rhombohedral CrBr3 | r²SCAN+rVV10 | spin moment of Cr 2.85 μB; vs experiment: ordered moment = 2.74 μB (for Cr, extrapolated to 0 K, by neutron diffraction, on a powder)